## HfAl (Cmcm, 8 atoms per cell)
Measured results
cell volume V: 150.7 Å³, or 18.83 Å³ per atom

## NiGe (Pnma, Z = 4, diffraction)
Measured results
cell volume V: 107.2 Å³, or 13.40 Å³ per atom

## Rb3V5O14 (P31m, 22 atoms per cell, 293 K, diffraction)
Measured results
cell volume V: 347.2 Å³, or 15.78 Å³ per atom